crystal & symmetry & system & theory & remark & net moment [μB per atom] & lab value \\
\hline
SrPb$_2$MnBr$_8$ & P2/m, no. 10 & - & r2SCAN+U+rVV10 & - & 0.0 & - \\
Zn$_2$VN$_3$ & Cmc2$_1$, no. 36 & - & r2SCAN meta-GGA & - & 0.0 & - \\
PtGeBr4 & P-1 & - & r2SCAN+rVV10 & - & 0.0 & - \\
MnInO3 & P63/mmc & - & r2SCAN+U & - & 0.0 & - \\
Mg$_2$Rh$_5$GeB$_2$ & P4/mbm, no. 127 & - & r2SCAN meta-GGA & - & 0.0 & - \\
K$_3$Sc$_2$NpTe$_6$ & C2/m, no. 12 & - & r2SCAN+rVV10 & - & 0.0 & - \\
HgNiPuO$_6$ & C2/c, no. 15 & - & r2SCAN+U & - & 0.0 & - \\
CrFe5Ni6 & C2/m & - & r2SCAN meta-GGA & - & 1.2 & - \\
CoPdAu$_2$In & P3m1, no. 156 & uniaxial strain ∥ [0001]: -2% & HISS & - & 0.0 & - \\
Cu$_2$Cr$_3$TaS$_8$ & R-3m, no. 166 & - & WC & not the ground state & 0.6 & - \\
Ti$_8$FeAg$_3$ & P4/mmm, no. 123 & - & r2SCAN meta-GGA & - & 0.0 & - \\
Eu3Hf3Sb4 & P-31m & - & r2SCAN meta-GGA & the magnetic order is undecided & 2.1 & - \\
Co3Se4O10Cl2 & C2/m & - & r2SCAN+U & - & 0.2 & - \\
Cl$_6$YYb & C2 & - & r2SCAN+rVV10 & - & 0.0 & - \\
VPt$_3$ & I4/mmm, no. 139 & using the VAg$_3$ cell parameters & r2SCAN meta-GGA & - & 0.3 & unstrained VPt3 (I4/mmm): saturation moment per atom = 0.025 μB (4.2 K, high-field magnetization to 150 kOe) \\
Ca$_3$Co$_4$Ge$_4$ & I-43m, no. 217 & - & r2SCAN meta-GGA & - & 0.0 & - \\
CoTaMo$_4$ & Cmmm, no. 65 & - & r2SCAN meta-GGA & - & 0.4 & - \\
V$_6$WCr & Cmmm, no. 65 & - & r2SCAN meta-GGA & - & 0.0 & - \\
La$_3$AgAu & Cmcm, no. 63 & - & r2SCAN meta-GGA & - & 0.0 & - \\
V$_{12}$GaSn$_3$ & Pmmm, no. 47 & - & r2SCAN meta-GGA & - & 0.0 & - \\
SiNF$_7$ & R3m, no. 160 & - & r2SCAN+rVV10 & - & 0.0 & - \\
AgF$_6$Mn & P-1 & - & r2SCAN+U & - & 0.2 & - \\
CoNi2Ga & P4/mmm & - & DFT-LDA & - & 0.4 & - \\
Hf2FePd & P4/mmm & - & r2SCAN meta-GGA & - & 0.0 & - \\